Simulation summary

| Compound | Symmetry | Case | Theory | Atomic volume [Å³ per atom] | observed |
|---|---|---|---|---|---|
| Ge6SiC | P3m1 | -0.75% (0001) biaxial strain | PET-OMAD-S (machine-learned potential) | 19.3 | - |
| HfNb2Pd9 | I4/mmm | - | r2SCAN | 15.5 | - |
| Cs2Hg2Br2I3Cl | Pm | +1.6% uniaxial strain along [001] | PBEsol | 43.8 | - |
| LaCrO4 (lanthanum chromate(V)) | I4_1/a | - | MACE-MPA-0 (machine-learned potential) | 13.8 | - |
| HfVTa2Ge2 | I4mm | - | r2SCAN | 17.3 | - |
| K3NdSm2Te6 | C2/m | - | r2SCAN+rVV10 | 36.3 | - |
| Cd2MnSbO6 | C2/m | - | r2SCAN+U | 11.7 | - |
| Ti4PN2S | P-6m2 | - | r2SCAN | 12.1 | - |
| CuIn2AsS2 | Cm | - | r2SCAN+rVV10 | 23.3 | - |
| CsGd2CuTe4 | C2/m | - | r2SCAN | 35.2 | - |
| RuAgCu2 | P2/m | +3.6% biaxial strain in the (001) plane | OFR2 | 14.0 | - |
| V3S4 (trivanadium tetrasulfide) | P6_3/m | - | r2SCAN | 18.4 | volume 16.99 Å³/atom (295 K, diffraction) |
| FeCo2GaN | P4/mmm | - | r2SCAN | 10.5 | - |
| MoRuIrO6 | P3m1 | -1% (0001) biaxial strain | mBEEF | 9.6 | - |
| ilmenite-type magnesium metagermanate | R-3 | -1.5% uniaxial deformation along [1-100] | rigid-ion Morse (force field) | 9.9 | unstrained MgGeO3 (R-3): volume 9.67 Å³/atom (diffraction) |
| heazlewoodite-type nickel subselenide | - | - | r2SCAN | 14.9 | volume 15.22 Å³/atom (diffraction) |
| anti-rutile dititanium nitride | - | +2.4% (100) biaxial strain | LDA | 12.1 | unstrained Ti2N (P42/mnm): volume 12.37 Å³/atom (diffraction) |
| K6Be8O11 | P-1 | - | r2SCAN | 12.6 | - |
| Hf2Pt2CuZn | Ibam | - | r2SCAN | 16.9 | - |
| LaSc2NS2 | P-3m1 | - | PBEsol | 16.9 | - |
| NdCu2Al | P63/mmc | - | r2SCAN | 18.9 | - |
| MnP-type PdSi | Pnma | - | PBEsol | 14.5 | volume 14.51 Å³/atom (diffraction) |
| FePt6Sn | P4/mmm | - | r2SCAN | 15.5 | - |
| K4AgZn3F12 | Im-3m | - | r2SCAN | 14.1 | - |
| SrYAgSe3 | Cmcm | - | r2SCAN | 25.8 | - |
| Sb6S2Se2Te5 | C2/m | - | r2SCAN+D3(BJ) | 30.1 | - |
| LaY4Cd | P4/mmm | - | SG4 | 30.0 | - |
| Cs2KPb2Cl8 | P-1 | - | PBEsol | 44.8 | - |
| La2Se3 | R-3c | - | r2SCAN+rVV10 | 33.2 | - |
| Mn4SnSe8 | R-3m | no spin | PBEsol | 21.3 | - |
| Cs4Au2PBi | Amm2 | - | HSE06 | 40.7 | - |
| InBNP | R3m | at 5 GPa | WC | 13.3 | - |